BiSbTe3 (No. 11), p-type conduction by r²SCAN + SOC (remark: The undoped crystal's own electrons and holes change the coefficient by 10 μV/K or more up to 10¹⁸ per cm³ at 300 K, up to 10²⁰ at 600 K and up to 10²⁰ at 900 K, and the second set's often at heavier doping and lower temperature too. Those values, of which some even have their sign reversed, hang on the gap, and on giving electrons and holes the same relaxation time. r2SCAN usually makes a gap too narrow. HSE06 gives these bands a gap of 0.33 eV) -> peak thermoelectric power factor per relaxation time at 300 K 21 ×10¹⁰ W/(m K² s), peak thermoelectric power factor per relaxation time at 600 K 35 ×10¹⁰ W/(m K² s), peak thermoelectric power factor per relaxation time at 900 K 40 ×10¹⁰ W/(m K² s)
VPS4 (No. 12) by r²SCAN+rVV10 -> vanadium electric field gradient (Vzz) 5.38 ×10²¹ V/m², asymmetry parameter η of the V EFG tensor 0.66, V quadrupolar coupling magnitude 6.77 MHz, frequency of the uppermost V NQR line 1.38 MHz, phosphorus electric field gradient (Vzz) 1.81 ×10²¹ V/m², asymmetry parameter η of the P EFG tensor 0.78
Mn2FeAsO6 (No. 14) by r2SCAN -> calculated smallest valence-to-conduction band separation at the same k-point 0.46 eV
C30H8F10N4 (No. 2) by r²SCAN+rVV10 -> DOS effective mass md* of the conduction band 4.7 m0, effective density of states in the conduction band at 300 K 2.6e+20 cm⁻³, energy separation between the two lowest conduction bands 0.23 eV, effective mass of a hole (m*h) 3.2 m0, density-of-states mass md* for holes 5.6 m0, effective density of states in the valence band at 300 K 3.3e+20 cm⁻³
CsAlO2 (No. 64), temperature: 300 by r2SCAN -> largest principal value of the r2SCAN BTE lattice thermal conductivity tensor at 300 K 5.32 W/(m·K), isotropic average of the lattice thermal conductivity tensor at 300 K without isotopic disorder (phonon Boltzmann equation, r2SCAN meta-GGA) 3.59 W/(m·K), Γ_4ph/Γ_total of heat-carrying phonons at 300 K (r2SCAN, BTE) 10.2 %, phonon mean-free-path at a normalised accumulated thermal conductivity of 0.5 at 300 K (Peierls–Boltzmann equation, r²SCAN) 4.8 nm, BTE-calculated LTC along the a axis at 300 K using r2SCAN 5.32 W/(m·K), lattice thermal conductivity along the b axis at 300 K (BTE, r2SCAN) 0.84 W/(m·K)
Pd3B(001)/Cu(110) stack by r²SCAN+rVV10 -> work of interfacial separation 3.08 J m⁻², shortest interatomic distance across the interface 2.11 Å, Φ(film) − Φ(substrate) 0.472 eV
2H-WSe2 (P63/mmc), vacancy of Se next to a vacancy of W by r2SCAN (remark: v_Se–v_W(-3) may not be converged) -> binding energy of the complex (v_Se[1-] + v_W[2-] → (v_Se–v_W)[3-], positive = bound) 1.41 eV
FeCoAl2 (No. 123) by r2SCAN -> net magnetization 0.21 μB/atom
Ti2Ni2GaSb (No. 122), at T = 600 K by r2SCAN -> lattice thermal conductivity 6.4 W/(m·K), kL (no isotope scattering) 6.5 W/(m·K), κ_lat (grain size 100 nm) 4.4 W/(m·K), lattice thermal diffusivity 2.6 mm²/s, constant-volume heat capacity 2.52 MJ/(m³ K), heat-capacity-weighted anharmonic linewidth-to-frequency ratio in percent 1.1
Pu2TiF8 (C2/m) by r²SCAN+U -> DOS effective mass md* of the conduction band 20 m0, effective density of states in the conduction band at 300 K 2.3e+21 cm⁻³, separation between the lowest conduction band and the next one of the same spin 0.09 eV, effective mass of a hole (m*h) 24 m0, density-of-states mass md* for holes 18 m0, effective density of states in the valence band at 300 K 1.9e+21 cm⁻³
TlSrCrF6 (No. 74) by HSE06 -> magnitude of the largest Cr magnetic moment within atomic spheres 2.41 μB
WC-type MoN (No. 187) by r2SCAN -> rms displacement of Mo along c at 298 K 0.051 Å, root mean square atomic displacement (Mo, ⊥ c, 298 K) 0.051 Å, rms displacement of N along c at 298 K 0.077 Å, root mean square atomic displacement (N, ⊥ c, 298 K) 0.063 Å
LaZnGe (No. 187) by LDA -> V/N 21.9 Å^3/atom
FeO (No. 131) by MS-B86bl (remark: not the ground state) -> D(E) averaged from about 0.2 eV below to about 0.2 eV above EF 0.405 states/eV per atom, mean magnitude of the group velocity on the Fermi surface 2.558 10⁵ m/s, spin polarization ratio near the Fermi energy -35.30 %, maximum site-projected spin moment 1.837 μB; vs measured: FeO (Fm-3m): ordered moment = 4.03 μB (for Fe, for the composition Fe₀.₉₉O, at 8 K, by neutron diffraction, on a powder)
TaVIr2O8 (No. 71), under biaxial strain of +1% in the (001) plane by r2SCAN -> frequency of the lowest Γ-point optical mode (negative values denote imaginary frequencies) 69.51 cm^-1
LiLa3SiS7 (No. 173) by r²SCAN + SOC -> spin-orbit split-off energy 0.14 eV, valence-band spin splitting Δv 0.00 meV, valence-band linear Rashba/Dresselhaus spin-splitting coefficient 0.05 eV Å, spin splitting ΔCB 0.00 meV
Ti2Te (No. 58) by r2SCAN -> electronic density of states at the Fermi level N(EF) 0.64 per eV per atom
CsRb2Bi2Cl9 (P-3m1) by r²SCAN+rVV10 -> DOS effective mass md* of the conduction band 1.3 m0, effective density of states in the conduction band at 300 K 3.6e+19 cm⁻³, energy separation between the two lowest conduction bands 0.00 eV, effective mass of a hole (m*h) 1.2 m0, density-of-states mass md* for holes 2.2 m0, effective density of states in the valence band at 300 K 8.3e+19 cm⁻³
MnFePd14 (No. 123) by r2SCAN -> Js 0.61 T, P(EF) -58 %
Ti2MnIr2PdAl2 (No. 115) by TM (remark: doubtful: it includes the strain energy of another functional's geometry) -> E_f -0.83 eV atom⁻¹
Sr2GdRuO6 (No. 87) by r2SCAN -> average net Bader charge per Sr atom 1.63 e, average net Bader charge per Gd atom 2.09 e, average net Bader charge per Ru atom 2.16 e, average net Bader charge per O atom -1.25 e
SrYAgSe3 (No. 11) by r²SCAN+rVV10 -> mean vibrational wavenumber of the Ag sublattice 92 cm^-1, mean vibrational wavenumber of the Sr sublattice 104 cm^-1, mean vibrational wavenumber of the Y sublattice 142 cm^-1, mean vibrational wavenumber of the Se sublattice 135 cm^-1
Al5P4As (No. 44) by r2SCAN -> compression modulus 88 GPa
2H-NbTe2 (P63/mmc) by PBEsol+DMFT -> largest persistent d-electron local moment in the paramagnet 0.266 μB, largest unscreened (instantaneous) d-shell local moment 1.761 μB, effective mass enhancement 1.167
Te2Se (No. 160) by r2SCAN -> electronic band gap at the r2SCAN level without SOC 0.62 eV
Y6P5F (C2/m) by HSE06 -> calculated band gap Eg 0.00 eV
TlGaF6 (R-3), Al substituting for Ga, 1 in 4 by MACE-MPA-0+D3(BJ) (machine-learned potential) -> substitution energy E_sub -3.59 eV
TiSnSe4 (No. 12) by r²SCAN+rVV10 -> titanium electric field gradient (Vzz) -1.01 ×10²¹ V/m², asymmetry parameter η of the Ti EFG tensor 0.21, Ti quadrupolar coupling magnitude 6.04 MHz, frequency of the uppermost Ti NQR line 1.29 MHz, tin electric field gradient (Vzz) 4.99 ×10²¹ V/m², asymmetry parameter η of the Sn EFG tensor 0.33
ilmenite NaBiO3 (No. 148) by r2SCAN -> bulk-to-shear modulus ratio 2.14, P-wave velocity VP 4.12 km/s, shear wave velocity 2.21 km/s, mean sound velocity vm 2.47 km/s, ΘD 303 K, κL,min 0.81 W/(m·K)
La3Ni2N6 (No. 139), pressure: 6 GPa by SevenNet-l3i5 (machine-learned potential) -> V/N 12.9 Å^3/atom
Ba6MgZn2In3 (Immm) by PET-OMat-S (machine-learned potential) -> V/N 38.0 Å^3/atom
PtSe2 on MoSe2 by r²SCAN+rVV10 with HSE06 band edges -> ΔEc (top layer relative to the bottom layer) -0.244 eV